Calculated properties

Task: estimate the r2SCAN+D4+SOC result for tetragonal Zn4S3Se (space group P-4m2) (under 4 GPa pressure).
Answer: calculated lowest direct band-gap energy E_dir 2.579 eV

Q: What does TASK give for rhombohedral lanthanum aluminum indium oxide (La2AlInO6) (space group R-3) (fixed La2ScAlO6 cell)?
A: The calculated lowest direct band-gap energy E_dir is 5.985 eV.

In the lab, unstrained As2Te3 (monoclinic, C2/m) shows a band gap of 1.0 eV (0 K).
Task: estimate the r2SCAN+D3(BJ) result for alpha-As2Te3 (space group C2/m) (-2.4% biaxial strain in the (100) plane).
Answer: calculated lowest direct band-gap energy E_dir 0.558 eV

Task: estimate the HSE12+SOC result for the (100) surface of Li2TlAsS4 (space group I-42m) (16.5 Å film).
Answer: calculated lowest direct band-gap energy E_dir 2.755 eV

Q: What does r²SCAN give for rhombohedral strontium hafnium fluoride (SrHfF6) (space group R-3m)?
A: The calculated lowest direct band-gap energy E_dir is 7.587 eV.

Q: What does HLE16 give for cubic Sr2Pb intermetallic (space group Fm-3m)?
A: The calculated lowest direct band-gap energy E_dir is 1.133 eV.

Task: estimate the BEEF-vdW result for kesterite Cu2ZnSnS4 ((001) biaxial strain, ε = -1.2%).
Answer: calculated lowest direct band-gap energy E_dir 0.196 eV

As measured, C30H12O4 (P-1) has an optical gap of 2.2 eV (film, UV-vis absorption onset).
Q: What does optB86b-vdW give for triclinic C30H12O4 (space group P-1) (under 4 GPa pressure)?
A: The calculated lowest direct band-gap energy E_dir is 1.377 eV.

Q: What does mBJ give for trigonal calcium bismuth oxide (CaBi2O6) (space group P-31m) ((10-10) biaxial strain, ε = -1%)?
A: The calculated lowest direct band-gap energy E_dir is 2.804 eV.

Experimentally, unstrained CuGaTe2 (chalcopyrite, I-42d) has a band gap of 1.24 eV (direct).
Q: What does r²SCAN give for chalcopyrite CuGaTe2 (under uniaxial strain of -1.5% in the [110] direction)?
A: The calculated lowest direct band-gap energy E_dir is 0.720 eV.

Q: What does HSE give for monoclinic Al3GaBP5 (space group Cm) (under uniaxial strain of +2% in the [001] direction)?
A: The calculated lowest direct band-gap energy E_dir is 1.872 eV, the energy relative to the unstrained structure is 2.852 meV atom⁻¹ and the uniaxial tensile stress (negative in compression) is 2.537 GPa.

Q: What does HSE give for Tl6WO12 (space group R-3)?
A: The calculated lowest direct band-gap energy E_dir is 1.380 eV.

Q: What does HSE give for triclinic In4AlGaP4Sb2 (space group P1)?
A: The calculated lowest direct band-gap energy E_dir is 0.824 eV.

Q: What does HLE16 give for orthorhombic tin zinc oxide (Sn2ZnO3) (space group Pmn21)?
A: The calculated lowest direct band-gap energy E_dir is 2.032 eV.

Task: estimate the HSE result for LaMoN3 (space group Ama2) (on the lattice of YMoN3).
Answer: calculated lowest direct band-gap energy E_dir 2.284 eV and median of the energy distribution of optical transitions 6.157 eV

Task: estimate the r2SCAN+rVV10+SOC result for rhombohedral Cd2Zn3S3Se2 (space group R3m).
Answer: calculated lowest direct band-gap energy E_dir 1.035 eV

Task: estimate the HSEsol result for wurtsalt ZnZrN2.
Answer: calculated lowest direct band-gap energy E_dir 3.881 eV

Q: What does GW (G0W0 from PBEsol) give for rhombohedral Al7PAs2Sb4 (space group R3m) (under 2 GPa pressure)?
A: The calculated lowest direct band-gap energy E_dir is 1.206 eV.

Q: What does HSE06+D3 give for rhombohedral AgCN (space group R3m)?
A: The calculated lowest direct band-gap energy E_dir is 5.215 eV and the hole effective mass (harmonic mean over directions) is 1.528 m0.

Experimentally, Bi2S3 (Pnma) has a smallest direct gap of 1.7 eV (electrodeposited film).
Q: What does CAM-B3LYP give for orthorhombic bismuth sulfide (Bi2S3) (space group Pccn)?
A: The calculated lowest direct band-gap energy E_dir is 5.060 eV.

Task: estimate the LC-ωPBE result for cubic zirconium ruthenium silicide (ZrRu2Si) (space group Fm-3m) (ε = -3% along [001], all other strain components zero).
Answer: calculated lowest direct band-gap energy E_dir 4.899 eV

Q: What does TASK give for γ-KNO3?
A: The calculated lowest direct band-gap energy E_dir is 4.098 eV.

Q: What does HSE give for tetragonal copper manganese indium sulfide (CuMn2InS4) (space group I-42m) (fixed CuMn2InSe4 cell)?
A: The calculated lowest direct band-gap energy E_dir is 2.031 eV, the hole effective mass (harmonic mean over directions) is 1.546 m0 and the maximum atom-resolved spin moment is 4.577 μB.

In experiments on GaP0.5As0.5 (alloy, F-43m), the smallest direct gap is 2.04 eV (polycrystal, 1e+17 carriers per cm³, 300 K, electroreflectance).
Q: What does HSE give for CuAu-ordered Ga2PAs (space group P-4m2)?
A: The calculated lowest direct band-gap energy E_dir is 1.989 eV.